Calculated properties

When C20H34N2NiO4P2S4 (P-1) is calculated with r2SCAN+rVV10, the hole mass (along a) is 4.4 m_e and the hole mass (at 2° from the normal to the ac plane) is 35 m_e. We ran r²SCAN on Sc6Pd6CuAl16 (Fm-3m, cubic) and found that its density is 4.84 g/cm³, its energy above competing phases is 67 meV/atom, its cohesive energy is 4.46 eV/atom and its states at Fermi level is 0.64 per eV per atom. Experiment gives TlInSe2 (I4/mcm) a density of 7.18 g/cm³ (tetragonal, single crystal, 293 K). When tetragonal thallium indium diselenide (I4/mcm, tetragonal) is calculated with r2SCAN+rVV10, the energy above hull is 0.0 meV/atom, the cohesive energy is 3.27 eV/atom, the density is 7.11 g/cm³ and the formation energy with spin-orbit coupling is -0.627 eV/atom. We ran HSE06 on Sn substituting for Ga (site 2 of 2) in Rh4CuZnGa2 (P4/mmm) (1 in 8) and found that its density of states within about 0.4 eV of the Fermi level is 0.337 states/eV per atom. We ran r²SCAN on the Pd7Se2 (10-2) surface (P21/c, monoclinic) and found that its surface energy is 0.91 J/m². We ran r2SCAN+rVV10 on 121Sb Mössbauer spectroscopy of RbMn3Sb5 (P6/mmm, hexagonal) and found that its mean isomer shift against InSb is -1.47 mm/s. We ran TASK on TaNbMoS5Se (P1, triclinic) and found that its density of states within about 0.4 eV of the Fermi level is 0.549 states/eV per atom. We ran HSE06 on RhCu2Al3 (P-3m1, trigonal) and found that its lowest optical phonon at the zone centre (negative if imaginary) is 110.0 cm⁻¹. When RbVCl6 (R-3, rhombohedral) is calculated with r²SCAN, the lowest optical phonon at the zone centre (negative if imaginary) is 47.04 cm⁻¹. We ran r2SCAN+rVV10 with HSE06 band edges on ML MoSe2 on a Cd(10-10) electrode (remark: this method failed a lab check: a barrier's change between two contacts, against spectra) and found that its electron barrier is 0.531 eV and its hole barrier is 1.27 eV. Measurements on unstrained Ti3Pt (Pm-3n) find a volume of 15.91 Å³/atom (diffraction). When A15 Ti3Pt (+2% equibiaxial strain in (111)) is calculated with LDA, the volume is 15.3 Å³ per atom. We ran HSE06 on an Al_Zr-La_Zr pair in ordered Hf0.5Zr0.5O2 (Pc, monoclinic) (ordered alloy) and found that its binding energy (positive if they attract) (Fermi level at mid-gap) is 0.15 eV and its binding energy (positive if they attract) (Fermi level at the conduction band's bottom) is 0.15 eV. When Ba2PbF6 (Immm) is calculated with optB88-vdW (remark: doubtful: it includes the strain energy of another functional's geometry), the formation energy is -3.61 eV per atom. We ran r²SCAN on Sr2PdZn6 (P-3m1) and found that its nearest neighbours (Zn–Zn) is 2.61 Å, its nearest neighbours (Pd–Zn) is 2.68 Å and its nearest neighbours (Sr–Zn) is 3.14 Å. We ran r2SCAN+D4 on Bi3Sb2Br2F13 (Cc, monoclinic) and found that its shear modulus is 18 GPa and its Young's modulus is 43 GPa. When LaHfAs (P4/nmm, tetragonal) is calculated with PET-MAD-S 1.6 (machine-learned potential), the lowest optical phonon at the zone centre (negative if imaginary) is 80.70 cm⁻¹. We ran HSE06 on TiRe2Mo (Fm-3m, cubic) (remark: doubtful: it includes the strain energy of another functional's geometry) and found that its formation energy is -0.40 eV per atom. When Ti4Co3Cu (Pmmm) is calculated with r²SCAN, the mean Bader basin volume (Ti) is 10.2 Å³, the mean Bader basin volume (Co) is 17.2 Å³ and the mean Bader basin volume (Cu) is 16.7 Å³. When the point defect S_O in C14H14N12O6Zn (P-1, triclinic) (Wyck. 2i, x/a = 0.06, y/b = 0.77, z/c = 0.06) is calculated with r2SCAN+rVV10 with HSE06 band edges, the unpaired electrons (charge +1) is 1 and the unpaired electrons (charge 0) is 0.00. We ran r²SCAN on the (001) surface of NbRh (Pmma) (ending in Rh over Nb) and found that its surface energy is 2.05 J/m². When the point defect Al_Mg in ordered Mg0.75Zn0.25O (Cm, monoclinic) (at (0.25, 0, 0.92) on Wyckoff site 2a, growth optimized to form this defect) is calculated with r2SCAN with HSE06 band edges (remark: further charges may be stable), the formation energy with Fermi level in mid gap is -0.91 eV. When TbWB4 (Pbam) (at 600 K) is calculated with r²SCAN, the frequency below which heat is carried in 100 nm grains (50%) is 106 cm-1 and the frequency below which heat is carried in 100 nm grains (90%) is 406 cm-1. We ran r2SCAN+rVV10 with HSE06 band edges on MgAl2O4(110) (Fd-3m) deposited on BaMgF4(010) (Cmc21) and found that its valence offset (film less substrate) is 2.94 eV and its conduction offset (film less substrate) is 0.746 eV. We ran r²SCAN on Sc2MgRh4In (P4/mmm) and found that its permittivity at 633 nm (ε1) is -6.3 and its permittivity at 633 nm (ε2) is 14.